Ba₂Ga₂Ge₂P (C2/m, no. 12) by r²SCAN => energy above the ground-state hull 98 meV atom⁻¹, cohesive energy 3.62 eV per atom, D(EF) 0.21 per eV per atom, bare Sommerfeld coefficient 3.43 mJ/(mol K²), D_calc 5.48 g cm⁻³
Ca₈Au₂Zn (Cm, no. 8) by r²SCAN => energy above the ground-state hull 68 meV atom⁻¹, cohesive energy 2.61 eV per atom, D(EF) 0.68 per eV per atom, bare Sommerfeld coefficient 17.7 mJ/(mol K²), D_calc 3.62 g cm⁻³, DFT+SOC formation energy -0.353 eV per atom
Mg₁₄CoCrO₁₆ (P4/mmm, no. 123) by r2SCAN+U => energy above the ground-state hull 58 meV atom⁻¹, D(EF) 0.04 per eV per atom, bare Sommerfeld coefficient 3.5 mJ/(mol K²), D_calc 3.92 g cm⁻³
TmCoSi₂ (Cmcm, no. 63) by PBEsol+DMFT at 600 K with a fixed double counting (remark: 4f levels left out) => proportion of states on the magnetic ions at the poorer edge of the DMFT band gap, defined as 0 if the gap is absent or set by a broad band 0.00 %, electronic heat capacity coefficient by DMFT 4.84 mJ/(mol K²)
SnTaS₂ (P6₃/mmc, no. 194) by PBEsol + SOC => superconducting gap Δ 0.14 meV, spread in the pairing gap Δ 120 %, London magnetic penetration depth 55 nm, ξ 660 nm, electronic heat capacity coefficient renormalised by electron-phonon coupling 4.7 mJ/(K² mol of formula units), spin-summed density of states at the Fermi energy 0.33 per eV per atom; vs observed: Sommerfeld coefficient = 4.44 mJ/(mol K²) (at a low temperature, from the heat capacity, on a single crystal)
Ru₄CoAl₃ (P4/mmm, no. 123) by PBEsol+DMFT (remark: not the ground state) => coefficient of the T-linear term in the electronic heat capacity 46.304 mJ/(mol K²)
BaSr (Pm3̄m, no. 221) by r²SCAN => αV/3 (300 K) 21.51 10⁻⁶/K, Grüneisen constant γ at 300 K 0.890, isobaric heat capacity Cp at T = 300 K 52.52 J/(mol K), 298.15 K entropy 119.80 J/(mol K)
BaPdAg (P6̄m2, no. 187) by r²SCAN => energy above the ground-state hull 61 meV atom⁻¹, cohesive energy 3.41 eV per atom, D(EF) 0.34 per eV per atom, bare Sommerfeld coefficient 2.40 mJ/(mol K²), D_calc 7.02 g cm⁻³
InAlS₂ (C2/m, no. 12) by r2SCAN+rVV10 => vibrational entropy S_vib at T = 50 K 18.4 J/(mol K), vibrational entropy S_vib at T = 100 K 46.0 J/(mol K), vibrational entropy S_vib at T = 200 K 90.8 J/(mol K), vibrational entropy S_vib at T = 298 K 124.0 J/(mol K), vibrational entropy S_vib at T = 600 K 188.8 J/(mol K), vibrational entropy S_vib at T = 1000 K 238.4 J/(mol K)
Ca6SbO8 (Fm-3m) by r²SCAN => energy above the ground-state hull 83 meV atom⁻¹, cohesive energy 5.36 eV per atom, D(EF) 0.16 per eV per atom, bare Sommerfeld coefficient 5.9 mJ/(mol K²), D_calc 3.71 g cm⁻³, DFT+SOC formation energy -2.841 eV per atom
AgIr₂O₆ (P3̄1m, no. 162) by r²SCAN => energy above the ground-state hull 54 meV atom⁻¹, cohesive energy 4.43 eV per atom, D(EF) 0.45 per eV per atom, bare Sommerfeld coefficient 9.63 mJ/(mol K²), D_calc 8.97 g cm⁻³, DFT+SOC formation energy -0.658 eV per atom
chalcopyrite MgGeP₂ by r²SCAN => αV/3 (300 K) 4.063 10⁻⁶/K, Grüneisen constant γ at 300 K 0.536, isobaric heat capacity Cp at T = 300 K 86.76 J/(mol K), 298.15 K entropy 100.52 J/(mol K)
Hf₂Mn₂Ga (P4/mbm, no. 127) by r²SCAN => energy above the ground-state hull 184 meV atom⁻¹, cohesive energy 4.58 eV per atom, D(EF) 0.61 per eV per atom, bare Sommerfeld coefficient 7.20 mJ/(mol K²), D_calc 10.36 g cm⁻³, DFT+SOC formation energy -0.176 eV per atom
Co10GeB3 (Fm-3m) by r2SCAN+DMFT at 600 K with a fixed double counting => proportion of states on the magnetic ions at the poorer edge of the DMFT band gap, defined as 0 if the gap is absent or set by a broad band 0.00 %, electronic heat capacity coefficient by DMFT 125 mJ/(mol K²)
Co2NiPt8 (C2/m) by r²SCAN => energy above the ground-state hull 31 meV atom⁻¹, cohesive energy 5.51 eV per atom, D(EF) 0.90 per eV per atom, bare Sommerfeld coefficient 23.4 mJ/(mol K²), D_calc 18.32 g cm⁻³, DFT+SOC formation energy -0.086 eV per atom
Mg₂RuGa₃ (R3̄m, no. 166), (0001) plane strained biaxially by -2% by PBEsol+DMFT => coefficient of the T-linear term in the electronic heat capacity 5.088 mJ/(mol K²)
La₂Ga₃Ge₂ (C2/m, no. 12) by r²SCAN => energy above the ground-state hull 58 meV atom⁻¹, cohesive energy 4.14 eV per atom, D(EF) 0.36 per eV per atom, bare Sommerfeld coefficient 5.88 mJ/(mol K²), D_calc 6.53 g cm⁻³
Hf2VS2Se4 (P-3m1) by PBEsol+DMFT => coefficient of the T-linear term in the electronic heat capacity 29.367 mJ/(mol K²)
MgO (Pm-3n) by PET-OMAD-S (machine-learned potential) => lowest zone-center optical phonon frequency (negative if imaginary) 174.7 1/cm, αV/3 (300 K) 4.931 10⁻⁶/K, Grüneisen constant γ at 300 K 0.684, isobaric heat capacity Cp at T = 300 K 36.90 J/(mol K), 298.15 K entropy 31.38 J/(mol K); vs observed: MgO (Fm-3m): linear thermal expansion coefficient = 11.2 10⁻⁶/K (powder, 300 K, X-ray diffraction), heat capacity = 37.4 J/(mol K); MgO (NaCl structure, Fm-3m): Grüneisen parameter = 1.54 (thermodynamic); MgO (periclase, Fm-3m): standard entropy = 6.44 cal/(mol K) (298 K)
RuSn₂ (I4/mcm, no. 140) by PBEsol+DMFT => coefficient of the T-linear term in the electronic heat capacity 5.250 mJ/(mol K²)
Cu₂ScO₄ (I4₁/a, no. 88) by r²SCAN => vibrational entropy S_vib at T = 50 K 4.2 J/(mol K), vibrational entropy S_vib at T = 100 K 23.1 J/(mol K), vibrational entropy S_vib at T = 200 K 73.5 J/(mol K), vibrational entropy S_vib at T = 298 K 121.1 J/(mol K), vibrational entropy S_vib at T = 600 K 225.4 J/(mol K), vibrational entropy S_vib at T = 1000 K 310.1 J/(mol K)
MnAu12In3 (P4/mmm) by r²SCAN => energy above the ground-state hull 33 meV atom⁻¹, cohesive energy 3.35 eV per atom, D(EF) 0.31 per eV per atom, bare Sommerfeld coefficient 11.7 mJ/(mol K²), D_calc 15.86 g cm⁻³, DFT+SOC formation energy -0.136 eV per atom
Pt2CdZn (P4/mmm) by r²SCAN => energy above the ground-state hull 0.0 meV atom⁻¹, cohesive energy 4.00 eV per atom, D(EF) 0.23 per eV per atom, bare Sommerfeld coefficient 2.12 mJ/(mol K²), D_calc 15.17 g cm⁻³, DFT+SOC formation energy -0.491 eV per atom
WIr (P4/mmm) by r²SCAN => energy above the ground-state hull 6 meV atom⁻¹, cohesive energy 7.84 eV per atom, D(EF) 0.40 per eV per atom, bare Sommerfeld coefficient 1.88 mJ/(mol K²), D_calc 20.98 g cm⁻³, DFT+SOC formation energy -0.286 eV per atom